Computed values

Q: What does DFT-HSE06 give for a Se-for-P substitution in SrP2 (space group #14) (site 4e at 0.29 0.63 0.93) (remark: further charges may be stable)?
A: The transition level ε(1+/1-) measured from the VBM is 0.74 eV and the transition level ε(1+/1-) measured down from the CBM is 0.71 eV.

Task: estimate the r2SCAN+rVV10 result for TaAs2 (20-1) [C2/m] deposited on LaPb3 (100) [Pm-3m].
Answer: interfacial work of separation 2.00 J m-2, shortest interatomic distance across the interface 2.93 Å and ΔΦ (TaAs2 relative to LaPb3) 1.81 eV

Q: What does r2SCAN+D3(BJ) give for C4H2N4S4 (space group #15) (at 4.5 GPa) (remark: doubtful: two programs disagree under rVV10)?
A: The conduction-band effective mass is 2.31 m0.

Task: estimate the r2SCAN+rVV10 result for a P-for-S substitution (site 2 of 2) in Ga3Se2S (space group #156) (1 in 6).
Answer: substitution energy 1.8 eV

Q: What does DFT-r2SCAN give for TlPrMo2O8 (space group P4/nnc)?
A: The centroid of the Tl-projected phonon DOS is 37 cm⁻¹, the centroid of the Pr-projected phonon DOS is 137 cm⁻¹, the centroid of the Mo-projected phonon DOS is 290 cm⁻¹ and the centroid of the O-projected phonon DOS is 423 cm⁻¹.

Task: estimate the r2SCAN with HSE06 band edges result for a Pm-for-Sr substitution in cubic strontium titanium oxide (in the growth that favours it most) (remark: further charges may be stable; The perfect crystal gains by a distortion that a defect or a carrier set off in another calculation, so it is probably unstable at 0 K, and these numbers are for the undistorted form).
Answer: formation energy at the VBM for charge state +1 -3.39 eV and formation energy at the VBM for charge state 0 -0.06 eV

Task: estimate the DFT-HSE06 result for Hg3Zn3Se2S4 (space group #8).
Answer: E_form -0.6 eV atom⁻¹

Task: estimate the GW (G0W0 from r2SCAN) result for CuCrSe2 (space group R3m).
Answer: Z(VBM) 0.72 and QP weight at the CBM 0.68

Q: What does DFT-r2SCAN give for Zn3Pt4Ti2 (space group #12)?
A: The DOS at the Fermi level (SOC included) is 0.40 per eV per atom and the cohesive energy Ec including the spin-orbit interaction is 4.58 eV atom⁻¹.

Task: estimate the DFT-r2SCAN result for Co2YCaSi4 (space group #38).
Answer: perceptual lightness L* 68, CIELAB a* 9, b* -2 and chroma C* 9

Q: What does r2SCAN+U give for Ca2CuO2Cl2 (calcium copper oxychloride) (space group #139)?
A: The average QTAIM atomic volume of Ca is 12.4 Å3, the average QTAIM atomic volume of Cu is 9.0 Å3, the average QTAIM atomic volume of O is 12.2 Å3 and the average QTAIM atomic volume of Cl is 27.3 Å3.

Task: estimate the HSE06+D3(BJ) result for C12H10Cl2HgN2O4 (space group P-1) (at 0.5 GPa).
Answer: conduction-band effective mass 4.31 m0

Task: estimate the DFT-r2SCAN result for 6H-perovskite Ir2Ba3NaO9.
Answer: average spin moment per Ir atom including induced moments 2.4 μ_B

Q: What does r2SCAN+rVV10 with HSE06 band edges give for H at an interstitial site in TaAg3S4 (space group #215) (in the growth that favours it most) (remark: further charges may be stable)?
A: The formation energy at the VBM for charge state +1 is 0.96 eV, the formation energy at the VBM for charge state 0 is 2.46 eV and the formation energy at the VBM for charge state -1 is 3.86 eV.

Task: estimate the r2SCAN+rVV10 result for C10H10Cd2N4O10 (space group P21/c).
Answer: ∂Eg/∂p -43.3 meV/GPa, calculated band gap volume deformation potential 1.10 eV, calculated derivative of the smallest direct gap with respect to ln V -0.04 eV and bulk modulus −V(∂P/∂V) 25.5 GPa

Task: estimate the DFT-r2SCAN result for Cr3Ti2Si (space group #166).
Answer: imaginary part of the interband dielectric function at 3 eV 21 and imaginary part of the interband dielectric function at 5 eV 10

Task: estimate the DFT (LDA) result for Hf3S4Se2 (space group #157).
Answer: volume per atom 22 A^3/atom

Q: What does DFT-r2SCAN give for AlFe8Ta3 (space group #156)?
A: The nearest-neighbour spacing d(Fe–Fe) is 2.37 Å, the nearest-neighbour bond length d(Fe–Al) is 2.78 Å and the nearest-neighbour bond length d(Ta–Fe) is 2.78 Å.

Task: estimate the r2SCAN with HSE06's shift result for amorphous Hf69Nb25Bi6 oxide (remark: a learned potential made the glass).
Answer: calculated Tauc gap 4.367 eV and RI at 633 nm 2.138

Q: What does DFT-HSE06 give for V2MgO4 (space group #2)?
A: The largest magnitude of the magnetisation integrated over one V-centred atomic sphere is 1.47 μ_B.
In the lab, V2MgO4 (tetragonally distorted spinel, I-4m2) shows an ordered moment of 0.47 μB (for V, neutron diffraction).

Q: What does DFT-r2SCAN give for AgRhSr2C (space group #123)?
A: The Re(ε) at 633 nm is -1.9 and the dielectric loss factor ε″ at 633 nm wavelength is 15.

Task: estimate the DFT-r2SCAN result for La4Ir2Ag5 (space group P2/m).
Answer: per-atom electron population of the occupied Ag(4d) states 9.8 and occupied Ag 4d band center relative to the Fermi level -4.98 eV

Task: estimate the HSE12 result for Cu2BaSrAs2 (space group #164).
Answer: lowest zone-center optical phonon frequency (negative if imaginary) 78.71 cm⁻¹

Task: estimate the r2SCAN with HSE06 band edges result for antisite W on the In sublattice in AgInW2O8 (silver indium tungstate) (space group #13).
Answer: unpaired-electron count n_unp at a net charge of +3 0.00, unpaired-electron count n_unp at a net charge of +2 1, unpaired-electron count n_unp at a net charge of +1 2 and unpaired-electron count n_unp at a net charge of 0 3